First-principles data

| compound | space group | system | method | remark | volume per atom [Å³ per atom] | measured |
|---|---|---|---|---|---|---|
| MgCo3Al2 | P4/mmm | - | LDA | - | 11.5 | - |
| Ba2CaO3 | Immm | - | r²SCAN+D4 | - | 18.6 | - |
| FrYCdS$_{3}$ | Cmcm | - | r²SCAN+rVV10 | - | 28.9 | - |
| Sb2O2Te | I4/mmm | - | LDA | - | 17.9 | - |
| YHf$_{2}$Ru$_{3}$ | P4/mmm | - | PBEsol | - | 17.3 | - |
| CdY$_{3}$N | Pmmm | - | HSE06 | - | 22.8 | - |
| NaCaAt$_{3}$ | P6$_{3}$/mmc | - | PBEsol | - | 45.6 | - |
| Mg$_{2}$Be$_{2}$ZnTe$_{5}$ | R3m | - | MACE-MPA-0 (machine-learned potential) | - | 22.7 | - |
| beta-K2SO4-type Ba$_{2}$SiO$_{4}$ | - | - | r2SCAN | - | 16.0 | volume = 15.84 Å³/atom (diffraction) |
| alpha′-CoFe | - | -2% biaxial strain parallel to (111) | PBEsol | - | 10.7 | unstrained CoFe (Pm-3m): volume = 11.66 Å³/atom (diffraction) |
| Au8Sn | I4/mmm | - | HSE06 | - | 18.1 | - |
| RbSH | R3m | - | r²SCAN+rVV10 | - | 25.5 | - |
| UPSe | P4/nmm | - | HSE06 | - | 21.2 | volume = 21.30 Å³/atom (diffraction) |
| Pu$_{2}$Rh$_{3}$Si | R-3m | - | r2SCAN | - | 17.2 | - |
| FrRb$_{2}$SiF$_{7}$ | P4/mbm | - | r2SCAN | - | 17.6 | - |
| CuZnRuO$_{4}$ | Imma | - | r²SCAN+U | - | 10.9 | - |
| V4In3 | P6/mmm | - | MS0 | not the ground state; doubtful | 17.1 | - |
| YSe$_{3}$ | Cmcm | - | r²SCAN+rVV10 | - | 23.1 | - |
| La2InFeO6 | R-3 | - | HISS | not the ground state | 12.9 | - |
| MgAg$_{2}$SiTe$_{4}$ | I-42m | -1% biaxial strain parallel to (100) | SG4 | - | 30.1 | - |
| Ga$_{6}$AsP$_{4}$Sb | P1 | - | HSE06 | - | 22.2 | - |
| Sc$_{6}$Zn$_{5}$ | Immm | - | r2SCAN | - | 19.6 | - |
| Sc$_{2}$Ni$_{2}$In | P4/mbm | - | r2SCAN | - | 16.9 | - |
| Fe$_{2}$NiCuN | P4/mmm | - | r2SCAN | - | 10.7 | - |